Simulation summary

Task: estimate the r2SCAN result for Mg3ZnTe4 in I-42m.
Answer: computed electronic band gap 2.67 eV

Task: estimate the r2SCAN result for CaPdSb in F-43m.
Answer: lowest principal plasma energy 4.68 eV, α_sol (flat surface) 51 % and T_vis (daylight, 200 nm thick film) 18 %

Q: What does HSE06 give for Tl2(C3H6)(B12H12) in R3?
A: The computed electronic band gap is 5.61 eV.

Task: estimate the r2SCAN result for CsFe4S4I in Cmmm.
Answer: magnetic moment per atom 0.00 μB/atom

Task: estimate the r2SCAN result for InGaNSb in R3m.
Answer: lowest zone-centre optic mode frequency (negative when imaginary) 61.59 cm⁻¹

Q: What does rSCAN give for InGaN2 in P-4m2?
A: The computed electronic band gap is 0.74 eV.
Experimentally, In0.5Ga0.5N (alloy, wurtzite, P63mc) has a band gap of 1.75 eV (film, 295 K, optical absorption).

Q: What does r²SCAN+rVV10 give for Sn2Sr in Cmcm?
A: The E_form is -0.47 eV atom⁻¹.

Task: estimate the HSE06 result for Y4SrBa2O9 in R3.
Answer: computed Eg^dir 5.24 eV

Task: estimate the PBE+D3(BJ) result for a nanosheet of Zn2PI (180°-twisted bilayer, I-on-P stacking).
Answer: binding energy per unit area between the two layers 0.228 J/m2

Task: estimate the the learned potential PET-MAD, at its own relaxed structure and not DFT's result for PbSrI in P4/nmm.
Answer: MLIP-relaxed volume 35.81 Å3/atom, formation energy ΔEf with structures relaxed and evaluated by a machine-learned interatomic potential -1.202 eV atom⁻¹ and energy relative to competing phases from a machine-learning potential at its own optimized geometries 54 meV atom⁻¹

Q: What does r2SCAN give for ordered Rb0.75Na0.25F in R-3m?
A: The computed electronic band gap is 6.40 eV.

Q: What does time-dependent LDA give for ReTa4C5 in R3m?
A: The TDDFT principal electron energy-loss peak position is 26.4 eV.

Q: What does PBEsol give for rock-salt InN?
A: The volume is 12.6 Å3/atom.
Experiment gives InN (P63mc) a volume of 15.39 Å³/atom (diffraction).

Q: What does PET-OMAD-S (machine-learned potential) give for SnOS in P213?
A: The volume is 15.6 Å3/atom.

Task: estimate the PBEsol result for hexagonal La2O3 (at p = 5 GPa).
Answer: dilatation ΔV/V -3.891 %

Task: estimate the r2SCAN result for ZrSc2B4H2 in R-3m.
Answer: density 4.31 g/cm^3, E_hull (compound itself excluded from the hull) 54 meV atom⁻¹, E_coh per atom 5.66 eV atom⁻¹ and N(EF) 0.31 per eV per atom